hafnium disulfide (0001) [P-3m1] covered by Ca2PI(0001) [R-3m] was studied in r²SCAN+rVV10 with HSE06 band edges, where its VBO (Ca2PI − HfS2) equals 1.24 eV and its CBO (Ca2PI − HfS2) equals 1.72 eV.
a La3Pt3Bi4(211) slab [I-43d] (La termination above Bi) was studied in r²SCAN+rVV10, where its work function Φ equals 3.78 eV.
Mn3Al5 [I4/mmm] was studied in r²SCAN, where its mean atoms-in-molecules (AIM) basin volume for Mn equals 15.9 Å³ and its mean atoms-in-molecules (AIM) basin volume for Al equals 13.0 Å³.
Ca3Cu2Zn7 [R-3m] was studied in r²SCAN, where its 11 component of the elastic stiffness tensor in Voigt notation equals 104 GPa, its 12 component of the elastic stiffness tensor in Voigt notation equals 47.5 GPa, its 13 component of the elastic stiffness tensor in Voigt notation equals 41.0 GPa, its 33 component of the elastic stiffness tensor in Voigt notation equals 127 GPa, its 44 component of the elastic stiffness tensor in Voigt notation equals 32.3 GPa and its 14 component of the elastic stiffness tensor in Voigt notation equals -1.6 GPa.
Within PET-OMat-S (machine-learned potential), B2 IrAl [Pm-3m] ((111) plane strained biaxially by +0.75%) is found to have a strain energy per atom of 2.068 meV/atom and a mean biaxial stress (tension positive) of 3.189 GPa.
RbPd2F5 [Imma] (absolute temperature 300 K) was studied in r²SCAN, where its lattice component of thermal conductivity (κ_l) equals 1.1 W/m·K, its isotopically pure κ_ph equals 1.1 W/m·K, its lattice thermal conductivity including grain-boundary scattering (100 nm grains) equals 1.0 W/m·K, its phonon thermal diffusivity D_ph equals 0.48 mm²/s, its isochoric volumetric heat capacity equals 2.24 MJ/(m³ K) and its C_v-weighted anharmonic phonon linewidth as % of frequency equals 7.7.
Within r²SCAN, MgSn5 [C2/m] is found to have a spectral extent of optical hyperbolicity of 0.00 eV and an absorptive part ε_2 of the interband dielectric function averaged from 800 to 2500 nm of 91.
Within r²SCAN+rVV10, C6H6BrCdNO3 [P-1] is found to have a 44 component of the elastic stiffness tensor in Voigt notation of 8.2 GPa, a 55 component of the elastic stiffness tensor in Voigt notation of 5.4 GPa, a 66 component of the elastic stiffness tensor in Voigt notation of 10.6 GPa, a 14 component of the elastic stiffness tensor in Voigt notation of 1.1 GPa, a 15 component of the elastic stiffness tensor in Voigt notation of 0.6 GPa and a 16 component of the elastic stiffness tensor in Voigt notation of 2.0 GPa.
Hf4C2AsTe [P-6m2] was studied in WC, where its electronic DOS in a window of about ±0.2 eV centered on the Fermi energy equals 0.306 states/eV per atom.
CoPtAl2 [Pmc21] was studied in r²SCAN (remark: doubtful: the cell's symmetry or starting geometry may have kept it from a lower structure), where its formation energy equals -0.57 eV/atom.
Iron interstitial migration in monoclinic HfO2 (q=0, unpaired electrons: 2) was studied in RPA+ on HSE06's orbitals (remark: this method missed its lab check), where its E_m in the (1 0 0) plane equals 2.49 eV.
W5Mo6Al [Immm] was studied in r²SCAN, where its wavelength at the reflectance minimum equals 450 nm and its dip reflectance equals 53 %.
TlMgScCl6 [P-31c] was studied in r²SCAN+rVV10, where its E above hull equals 16 meV/atom, its E_coh equals 3.94 eV/atom, its crystallographic density D_x equals 3.22 g/cm^3 and its E_form (SOC) equals -2.108 eV/atom.
ZrS2O6 [P-3m1] was studied in r²SCAN+D3(BJ) (remark: doubtful: two programs disagree under rev-vdW-DF2), where its c equals 5.320 angstrom.
Within r²SCAN, EuAgAs [P6_3/mmc] is found to have a bare plasma frequency ω_pl of 1.18 eV, a √⟨v_F²⟩ of 3.71 ×10⁵ m/s, a ρ_0λ product of 143 ×10⁻¹⁶ Ω m², a plasma frequency along the direction where it is lowest of 0.66 eV, an ω_p,max of 1.37 eV and a ρ × λ (best axis) of 113 ×10⁻¹⁶ Ω m².
Within RPBE, cubic TiBr4 (remark: it relaxed far from the starting structure) is found to have a formation energy of -1.31 eV/atom. Experiment gives it a formation enthalpy of -616.5 kJ/mol (powder, 298.15 K, calorimetry of the direct reaction of titanium with bromine).